{"compound": "As1 Ca2 I1", "space_group": "R-3m", "experiment": "volume = 31.10 Å³/atom (diffraction)", "method": "r2SCAN+rVV10", "mean atomic volume [Å^3/atom]": 30.4}